Computed values

Crystal; Symmetry; Case; Theory; Remark; Result; experimental value
amorphous HfSiO4; -; F on O's site, mean over sites; HSE; "this method missed its lab check; a learned potential made the glass; only 1 of 6 sites gave a value"; "vertical level above valence band (charge 0 to -1) 5.91 eV; vertical level below conduction band (charge 0 to -1) 0.13 eV"; -
Ca2Hf3O8; C2/m; -; r²SCAN; -; net moment 0.0 μB/atom; -
KNbO3; Amm2; +2.4% biaxial strain in the (001) plane; LDA; -; "mean electronic relative permittivity 5.387; long-wavelength refractive index (mean over directions) 2.321"; unstrained KNbO3 (Amm2): electronic permittivity 4.69, refractive index 2.23
europia; C2/m; -; r²SCAN; -; "mean Bader charge (Eu) 2.03 e; mean Bader charge (O) -1.35 e"; -
aluminum nitride; -; defect pair of an O dopant on a N site and a Ti dopant on an Al site; r²SCAN; at or just beyond a band edge in HSE06; transition level above valence band (-1/-2) 5.05 eV; -
MgO6Pd2Pt; Cmmm; Pd monovacancy, in equilibrium with the phases into which the crystal would decompose; r2SCAN with HSE06 band edges; further charges may be stable; formation energy with Fermi level in mid gap 4.18 eV; -
MgMn3CrO8; Cm; -; r2SCAN+U and HSE06; -; "elastic constant (C11) 239 GPa; elastic constant (C12) 89.9 GPa; elastic constant (C13) 88.7 GPa; elastic constant (C22) 261 GPa; elastic constant (C23) 78.2 GPa; elastic constant (C33) 248 GPa"; -
Br5RbTc; C2/c; -; r2SCAN+rVV10 shifted to the HSE06 gap; -; "refractive index at long wavelengths 2.23; electronic permittivity 4.99; refractive index at 589 nm 2.73; birefringence at long wavelengths 0.162; birefringence at 589 nm 0.415; onset of direct absorption at 1 per μm 1.77 eV"; -
Au3F9Pd; Cc; -; r²SCAN; -; energy of formation -1.1 eV/atom; -
Ag4Ca3Ga4; Immm; -; r²SCAN; -; "plasma frequency 5.14 eV; rms Fermi velocity 7.00 ×10⁵ m/s; resistivity times mean free path 13.7 ×10⁻¹⁶ Ω m²; lowest plasma frequency 4.51 eV; highest plasma frequency 5.72 eV; resistivity times mean free path along best axis 11.7 ×10⁻¹⁶ Ω m²"; -
AsIn3P2; P-4m2; Fe dopant on an In site (site 2 of 3), 1 in 24; MACE-MPA-0 (machine-learned potential); -; substitution energy 1.3 eV; -
yttrium nitride; P63/mmc; -; GGA-PBEsol; -; calculated smallest direct gap 0.852 eV; YN (Fm-3m): smallest direct gap 1.45 eV (powder, optical absorption edge)
Ba2MgAg4Ge3; P-4m2; -; r²SCAN; -; "electrons per atom (filled shells, Ge 4p) 3.6; band centre from the Fermi level (filled shells, Ge 4p) -2.15 eV"; -
Ag3AlY6; P21/m; -; r²SCAN; -; "field gradient Vzz (Al) 0.97 ×10²¹ V/m²; field gradient's asymmetry (Al) 0.11; quadrupole coupling size (Al) 3.44 MHz; highest NQR line (Al) 1.03 MHz"; -
a-Al–Y–Si–Hf–O (16.9 at.% Al, 9 at.% Y, 7.2 at.% Si, 4.5 at.% Hf and 62.3 at.% O); -; -; r2SCAN+rVV10; a learned potential made the glass; "Cahill-Pohl minimum thermal conductivity at 300 K 1.1 W/(m K); Cahill-Pohl minimum thermal conductivity at high temperature 1.3 W/(m K); longitudinal speed of sound 6.11 km/s; transverse speed of sound 3.29 km/s"; -
SeSn3Te4Y8; R-3m; -; r2SCAN+rVV10; -; energy of formation -1.4 eV/atom; -